DFT results

At the r²SCAN level, V2O5 (Cmm2) shows a calculated energy gap of 1.98 eV. In experiments on V2O5 (layered bulk V2O5, Pmmn), the optical gap is 2.35 eV (optical measurement from earlier literature). According to GGA-PBEsol, Al2AsSb (P-4m2) has a hole effective mass (harmonic mean over directions) of 0.185 m0, a VRH shear modulus G of 33.17 GPa, a VRH Young's modulus of 84.37 GPa, an elastic stiffness constant C11 of 112.5 GPa and an elastic stiffness constant C12 of 26.24 GPa. According to GGA-PBE, BiOF (R-3m) has a total magnetic moment per atom of 0.00 Bohr magnetons per atom. According to GGA-PBE, Fe2C (P42/mnm) has a mass density of 7.09 g cm⁻³, an E_hull (compound itself excluded from the hull) of 94 meV atom⁻¹, an atomization energy per atom of 5.80 eV per atom and a total DOS at the Fermi energy of 1.06 per eV per atom. Measurements on Fe2C (phase not stated) find a density of 7.185 g/cm³ (X-ray). According to r²SCAN, NaLiMgSi (F-43m) has a mass density of 1.89 g cm⁻³, an E_hull (compound itself excluded from the hull) of 45 meV atom⁻¹ and an atomization energy per atom of 2.40 eV per atom. At the GGA-PBEsol level, Cu2LiSi (Fm-3m) shows an Allen–Dynes logarithmic average frequency of 19.4 meV and a λ⟨ω²⟩ of 189 meV². According to HSE06, CsAgSe (I4/mmm) has a calculated minimum vertical gap between the valence and conduction bands of 2.50 eV, a mass density of 3.82 g cm⁻³ and an E_hull (compound itself excluded from the hull) of -35 meV atom⁻¹. At the GGA-PBE level, CuAgS (Pnma) shows a mass density of 6.05 g cm⁻³, an E_hull (compound itself excluded from the hull) of 23 meV atom⁻¹ and an atomization energy per atom of 3.15 eV per atom. When CuAgS (stromeyerite, Cmcm) is measured, the density is 6.26 g/cm³. According to GGA-PBEsol, AlY3 (Pm-3m) has a formation enthalpy of -0.21 eV per atom. According to r²SCAN, OsSi (Pm-3m) has a mean atomic volume of 12.7 Å3/atom. In the lab, OsSi (P213) shows a volume of 13.22 Å³/atom (diffraction). At the r²SCAN level, LiN (Immm) shows a mean atomic volume of 9.0 Å3/atom. According to r²SCAN, BeSiO3 (P4122) has a calculated energy gap of 5.75 eV. According to GGA-PBEsol, rock-salt SrSe (Fm-3m) (-1.5% biaxial strain in the (001) plane) has a lowest optical-branch frequency at the BZ center (negative for an imaginary mode) of 129.3 cm-1, an average lattice thermal conductivity at 300 K of 17.10 W m-1 K-1, a κL perpendicular to c at 300 K of 18.67 W m-1 K-1, a κph ∥ c at 300 K of 13.95 W m-1 K-1 and an isotropic average of the lattice thermal conductivity tensor at 300 K in the absence of isotopic disorder of 18.22 W m-1 K-1. At the PBE+U level, VPtO4 (I41md) shows a mean atomic volume of 10.7 Å3/atom. At the GGA-PBE level, Ag2Te (P212121) shows a mass density of 7.24 g cm⁻³, an E_hull (compound itself excluded from the hull) of -27 meV atom⁻¹ and an atomization energy per atom of 2.55 eV per atom. Experimentally, Ag2Te (P21/c) has a cohesive energy of 2.82 eV per atom (heats of formation). Experimentally, Ag2Te (orthorhombic) has a density of 8.4 g/cm³ (298 K). According to HSE06@PBE, cubic Rb2S has a calculated direct gap Eg,dir of 3.288 eV.